DFT results

Ca2Ag3In2 in C2/m
functional: r²SCAN
hull distance: 57 meV/atom
cohesive energy: 2.85 eV/atom
D(E_F): 0.51 per eV per atom
band-structure Sommerfeld coefficient γ_band: 8.40 mJ/(mol K²)
theoretical density: 6.24 g/cm^3

In3Au2Sr in C2/m
functional: r²SCAN
hull distance: 22 meV/atom
cohesive energy: 3.19 eV/atom
D(E_F): 0.36 per eV per atom
band-structure Sommerfeld coefficient γ_band: 5.04 mJ/(mol K²)
theoretical density: 9.26 g/cm^3
energy of formation including the spin-orbit interaction: -0.556 eV/atom

non-crystalline 65.8SiO2–20.1Y2O3–14.1B2O3 (mol%)
functional: r²SCAN+rVV10
remark: a learned potential made the glass
vibrational contribution to the entropy at room temperature: 1.90 k_B per atom
ZPE: 97.0 meV/atom

Ga2MgAs2 in R-3m
functional: r²SCAN
hull distance: 82 meV/atom
cohesive energy: 3.05 eV/atom
D(E_F): 0.07 per eV per atom
band-structure Sommerfeld coefficient γ_band: 0.75 mJ/(mol K²)
theoretical density: 4.91 g/cm^3

yttrium tetraboride in P4/mbm
functional: r²SCAN
electron–phonon mass-enhancement parameter λ: 0.23
relative contribution of the three lowest phonon branches to λ: 10 %
SC transition temperature (Tc): 0.00 K
superconducting Tc from anisotropic theory: 0.00 K
electronic heat capacity coefficient renormalised by electron-phonon coupling: 1.4 mJ/(K² mol of formula units)
DOS at E_F summed over both spin channels: 0.10 per eV per atom
measured: Sommerfeld coefficient 1.45 mJ/(mol K²) (tetragonal, single crystal, specific heat)

Ba2S3 in I41md
functional: r²SCAN+rVV10
C_v(50 K): 48.5 J/(mol K)
C_v(100 K): 85.5 J/(mol K)
C_v(200 K): 110.0 J/(mol K)
C_v(298 K): 117.0 J/(mol K)
C_v(600 K): 122.5 J/(mol K)
C_v(1000 K): 124.0 J/(mol K)

Mo2Ta2CN3 in Pm
functional: PBEsol+DMFT
Sommerfeld coefficient γ: 5.664 mJ/(mol K²)

Mn4SiO7TeBr2 in P21/m
functional: r²SCAN+U+rVV10
S_vib at 50 K: 44 J/(mol K)
S_vib at 100 K: 125 J/(mol K)
S_vib at 200 K: 267 J/(mol K)
S_vib at 298 K: 376 J/(mol K)
S_vib at 600 K: 604 J/(mol K)
S_vib at 1000 K: 788 J/(mol K)

Ag3Sn alloyed with Au at 9 of 18 Ag positions and Pb at 1 of 6 Sn positions
functional: r²SCAN
reaction volume change ΔV/V_0 (elements → compound): -4.51 %
formation enthalpy: -0.0512 eV/atom
E(compound) − E(competing phases): 0.037 eV/atom

double perovskite InBa2SbO6
functional: r²SCAN, harmonic, at constant volume
harmonic heat capacity C_V at 298 K (r2SCAN): 206 J/(mol K)

Hf3LiH8 in Pm-3m, element: H
functional: r²SCAN, harmonic
ω_upper/ω_lower of the lowest phonon gap (r2SCAN, 1 if none): 1.85
zero-point energy (r2SCAN): 157.8 meV/atom
r²SCAN-calculated S_vib at 298 K: 145 J/(mol K)
r2SCAN H-projected mean phonon frequency ⟨ω⟩: 1190 1/cm
r²SCAN average force constant of hydrogen: 86 N/m
single-axis r.m.s. atomic displacement √⟨u²⟩ of H at T = 0 K (r2SCAN meta-GGA): 0.1213 Å

ZrPbCa2O6 in P-1
functional: r²SCAN, quasi-harmonic to first order, at constant pressure, with the electrons' part, if any
constant-pressure heat capacity C_p at room temperature computed with the r2SCAN functional: 204 J/(mol K)

HoCsSiS4 in P212121
functional: r²SCAN+rVV10
S_vib at 50 K: 34.3 J/(mol K)
S_vib at 100 K: 85.4 J/(mol K)
S_vib at 200 K: 166.6 J/(mol K)
S_vib at 298 K: 225.4 J/(mol K)
S_vib at 600 K: 338.8 J/(mol K)
S_vib at 1000 K: 426.3 J/(mol K)

non-crystalline 78.8ZnO–21.2Ga2O3 (mol%)
functional: r²SCAN+rVV10
remark: a learned potential made the glass
vibrational contribution to the entropy at room temperature: 2.66 k_B per atom
ZPE: 62.8 meV/atom

hcp cobalt (Co)
functional: PBEsol+DMFT
Sommerfeld coefficient γ: 13.65 mJ/(mol K²)
measured: Sommerfeld coefficient 4.73 mJ/(mol K²) (low-temperature specific heat)

ThCuAsSe in P21/c, element: Cu
functional: r²SCAN, harmonic
ω_upper/ω_lower of the lowest phonon gap (r2SCAN, 1 if none): 1
zero-point energy (r2SCAN): 24.7 meV/atom
r²SCAN-calculated S_vib at 298 K: 154.8 J/(mol K)
r2SCAN Cu-projected mean phonon frequency ⟨ω⟩: 126 1/cm
r²SCAN average force constant of copper: 67 N/m
single-axis r.m.s. atomic displacement √⟨u²⟩ of Cu at T = 0 K (r2SCAN meta-GGA): 0.0492 Å

SrRhGa2 in Cmcm
functional: r²SCAN
hull distance: 56 meV/atom
cohesive energy: 3.88 eV/atom
D(E_F): 0.47 per eV per atom
band-structure Sommerfeld coefficient γ_band: 4.48 mJ/(mol K²)
theoretical density: 6.45 g/cm^3

Sn3Pd4CaBa2 in P-4m2
functional: r²SCAN
hull distance: 40 meV/atom
cohesive energy: 4.00 eV/atom
D(E_F): 0.62 per eV per atom
band-structure Sommerfeld coefficient γ_band: 14.7 mJ/(mol K²)
theoretical density: 7.22 g/cm^3
energy of formation including the spin-orbit interaction: -0.762 eV/atom

potassium closo-dodecaborate (K2B12H12) in Fm-3
functional: r²SCAN
S_vib at 50 K: 34 J/(mol K)
S_vib at 100 K: 86 J/(mol K)
S_vib at 200 K: 161 J/(mol K)
S_vib at 298 K: 239 J/(mol K)
S_vib at 600 K: 478 J/(mol K)
S_vib at 1000 K: 728 J/(mol K)

Au7MgSr2 in P-4m2
functional: r²SCAN
hull distance: 66 meV/atom
cohesive energy: 3.50 eV/atom
D(E_F): 0.45 per eV per atom
band-structure Sommerfeld coefficient γ_band: 10.7 mJ/(mol K²)
theoretical density: 11.63 g/cm^3
energy of formation including the spin-orbit interaction: -0.576 eV/atom

NbIr3Si4 in R3
functional: PBEsol+DMFT
Sommerfeld coefficient γ: 8.464 mJ/(mol K²)

Sn2AuLa6 in P-62m
functional: r²SCAN
hull distance: 14 meV/atom
cohesive energy: 4.42 eV/atom
D(E_F): 0.73 per eV per atom
band-structure Sommerfeld coefficient γ_band: 15.39 mJ/(mol K²)
theoretical density: 7.06 g/cm^3
energy of formation including the spin-orbit interaction: -0.709 eV/atom

V4N3 in I4/mmm
functional: PBEsol+DMFT
Sommerfeld coefficient γ: 16.968 mJ/(mol K²)

Ni10AuAg in C2/m
functional: PBEsol+DMFT
Sommerfeld coefficient γ: 271.1 mJ/(mol K²)

Ni6CoCr in Amm2
functional: r²SCAN
hull distance: 51 meV/atom
cohesive energy: 4.47 eV/atom
D(E_F): 1.00 per eV per atom
band-structure Sommerfeld coefficient γ_band: 18.88 mJ/(mol K²)
theoretical density: 8.91 g/cm^3

AlInPAs in P3m1
functional: PBEsol
lowest ω_opt(Γ) (< 0 if imaginary): 57.33 1/cm
average linear CTE at room temperature: 3.870 ppm/K
linear thermal expansivity normal to the c-axis at room temperature: 3.839 ppm/K
c-axis coefficient of thermal expansion (CTE) at room temperature: 3.934 ppm/K
mode-averaged Grüneisen parameter at room temperature: 0.522
isobaric heat capacity at room temperature: 89.52 J/(mol K)

YPd15Bi4 in P4/mmm
functional: r²SCAN
hull distance: 19 meV/atom
cohesive energy: 4.09 eV/atom
D(E_F): 0.59 per eV per atom
band-structure Sommerfeld coefficient γ_band: 28.0 mJ/(mol K²)
theoretical density: 12.16 g/cm^3
energy of formation including the spin-orbit interaction: -0.307 eV/atom

B2 nickel monosilicide (NiSi) in Pm-3m
functional: r²SCAN
hull distance: 239 meV/atom
cohesive energy: 4.90 eV/atom
D(E_F): 0.21 per eV per atom
band-structure Sommerfeld coefficient γ_band: 1.00 mJ/(mol K²)
theoretical density: 6.57 g/cm^3
measured: NiSi (Pnma): Sommerfeld coefficient 1.73 mJ/(mol K²), density 5.99 g/cm³

Y2Ru3Rh in R-3m
functional: r²SCAN
hull distance: 26 meV/atom
cohesive energy: 5.85 eV/atom
D(E_F): 0.79 per eV per atom
band-structure Sommerfeld coefficient γ_band: 11.16 mJ/(mol K²)
theoretical density: 9.16 g/cm^3

SrPtIn in Pnma
functional: r²SCAN
hull distance: 0.0 meV/atom
cohesive energy: 4.17 eV/atom
D(E_F): 0.48 per eV per atom
band-structure Sommerfeld coefficient γ_band: 3.39 mJ/(mol K²)
theoretical density: 8.98 g/cm^3
energy of formation including the spin-orbit interaction: -0.853 eV/atom

MoTlOF2 in P4/mmm, Pmmm order
functional: PBEsol+DMFT
Sommerfeld coefficient γ: 32.505 mJ/(mol K²)

Ca2MgPt2 in Immm
functional: r²SCAN
hull distance: 0.0 meV/atom
cohesive energy: 4.38 eV/atom
D(E_F): 0.41 per eV per atom
band-structure Sommerfeld coefficient γ_band: 4.85 mJ/(mol K²)
theoretical density: 7.47 g/cm^3
energy of formation including the spin-orbit interaction: -0.905 eV/atom